First-principles data

Task: estimate the DFT (r2SCAN) result for PaK₃O₄ (No. 13).
Answer: average volume per atom 18 Å³ per atom

Q: What does PET-MAD-S 1.6 (machine-learned potential) give for MoO₃ (No. 173)?
A: The average volume per atom is 12 Å³ per atom.
In experiments on MoO3 (Pnma), the volume is 12.68 Å³/atom (293 K, diffraction).

Q: What does DFT (r2SCAN) give for KSr3Ta4O12 (Im-3)?
A: The average volume per atom is 13 Å³ per atom.

Task: estimate the DFT (r2SCAN) result for Pd₅Li₂P₃ (No. 15).
Answer: average volume per atom 15 Å³ per atom

Task: estimate the MACE-MPA-0 (machine-learned potential) result for YCu6Sb (P4/mmm).
Answer: average volume per atom 15 Å³ per atom

Q: What does DFT-PBEsol give for Bi₄Co₂YLa (No. 99) (periodic 1/1 multilayer)?
A: The average volume per atom is 24 Å³ per atom.

Task: estimate the DFT-PBEsol result for HfFeAg4 (F-43m).
Answer: average volume per atom 17 Å³ per atom

Task: estimate the r²SCAN+rVV10 result for PaY₂K₃S₆ (No. 12).
Answer: average volume per atom 26 Å³ per atom

Task: estimate the PET-MAD-S 1.6 (machine-learned potential) result for InAg₂CuY₄ (No. 166).
Answer: average volume per atom 24 Å³ per atom

Task: estimate the DFT (r2SCAN) result for TaCaO₂N (No. 26).
Answer: average volume per atom 12 Å³ per atom

Q: What does r²SCAN+rVV10 give for CuN₂AsF₆ (No. 19) (spin polarization neglected)?
A: The average volume per atom is 14 Å³ per atom.

Task: estimate the HSE06+D3 result for AgRuO₅P (No. 19).
Answer: average volume per atom 12 Å³ per atom

Task: estimate the optB88-vdW result for WSTe (R3m) (-1.5% biaxial strain in the (0001) plane).
Answer: average volume per atom 22 Å³ per atom

Task: estimate the DFT (r2SCAN) result for Sn₂AlSr₃ (No. 62).
Answer: average volume per atom 35 Å³ per atom

Q: What does PET-OMAD-S (machine-learned potential) give for Cd3Zn5Se4Te4 (R3m) (-2.25% uniaxial strain along [0001])?
A: The average volume per atom is 27 Å³ per atom.

Q: What does DFT (r2SCAN) give for ordered MgSe₀.₂₅Te₀.₇₅ (No. 160) ((0001) plane strained biaxially by -0.8%)?
A: The average volume per atom is 31 Å³ per atom.